Calculated properties

Measurements on Li2CaGeO4 (I-42m) find a = 5.141, c = 6.595 Å (diffraction). When Li2CaGeO4 (space group I-42m) is calculated with GGA-PBEsol, the lattice constant a is 5.126 Å, the lattice constant c is 6.562 Å, the density is 3.671 g/cm³ and the mean distance to the nearest neighbour is 1.892 Å.